Computed values

zabuyelite (lithium carbonate) [C2/c, No. 15]
functional: r2SCAN
crystallographic density D_x: 2.12 g/cm3
signed distance to the hull of all other phases (positive above): -230 meV/atom
cohesive energy: 5.24 eV/atom
measured: density 2.1 g/cm³ (zabuyelite, single crystal, calculated from unit cell, X-ray density)

ScCuS2 [P3m1]
functional: PBEsol
remark: without LO-TO splitting
ω_max(Γ): 372 cm^-1

LiMn5Ge2 [I-42d]
functional: r2SCAN
maximum local magnetic moment: 3.82 μB
magnetic polarization J: 0.21 T
modulus of the electron spin polarization P(E_F): 68 %
energy by which FM order is favored over the best competing order: -160.9 meV per magnetic atom

K₆Au₃Bi [Fm3̄m, No. 225]
functional: HSE06
calculated energy band gap: 0.95 eV

lithium zinc antimonide [F4̄3m, No. 216]
functional: r2SCAN
formation energy from the elements: -0.46 eV/atom

Al₂CS [R3m, No. 160]
functional: PBE
static dielectric constant: 11.2

ordered Rb₀.₂₅Na₀.₇₅Br [Pm3̄m, No. 221]
functional: WC
remark: doubtful: it includes the strain energy of another functional's geometry
mixing enthalpy with respect to Fm3̄m NaBr and Fm3̄m RbBr: 66.30 meV/atom

LiBaBr₃ [Cmcm, No. 63]
functional: HSEsol
net spin moment: 0.00 Bohr magnetons per atom

SrCrP₂O₇ [P2₁/c, No. 14]
functional: r2SCAN+U
crystallographic density D_x: 3.68 g/cm3
signed distance to the hull of all other phases (positive above): 0 meV/atom

PdBrCl [C2/m, No. 12]
functional: HSE06
calculated smallest direct gap: 2.44 eV

KNa2Ni2N2 [Immm]
functional: r2SCAN+rVV10
optical transmission window width above the lowest-energy plasmon: 0.19 eV
spectral width of the hyperbolic region: 2.97 eV
CIE 1976 a,b chroma: 2
L*: 69
color coordinate a*: 2
CIE 1976 colour parameter b*: 0.00

Rb2NaGdCl6 [I4/m]
functional: r2SCAN+rVV10
formation energy from the elements: -2.47 eV/atom

CaSnN₂ [R3̄m, No. 166]
functional: PBEsol
remark: without LO-TO splitting
ω_max(Γ): 791 cm^-1

Li₃Al₂ [R3̄m, No. 166]
functional: PBEsol
crystallographic density D_x: 1.565 g/cm3
mean NN distance: 2.714 Å
a: 4.429 Å
lattice constant c: 14.02 Å
mean distance between the aluminum site and the 14 closest atoms: 2.917 Å
measured: a = 4.508, c = 14.259 Å

SrMg₂Sb₂ [P3̄m1, No. 164]
functional: PBEsol
elastic tensor component C33: 67.55 GPa
elastic tensor component C44: 29.60 GPa
Poisson's ratio (Hill): 0.229
aggregate compressional wave velocity V_P: 4.253 km/s
polycrystalline transverse sound velocity: 2.521 km/s
elastic-constant Debye temperature T_D: 268.4 K

Ba₂LaBiO₆ [C2/m, No. 12]
functional: r2SCANh
calculated energy band gap: 3.51 eV
measured: band gap 1.6 eV (optical absorption)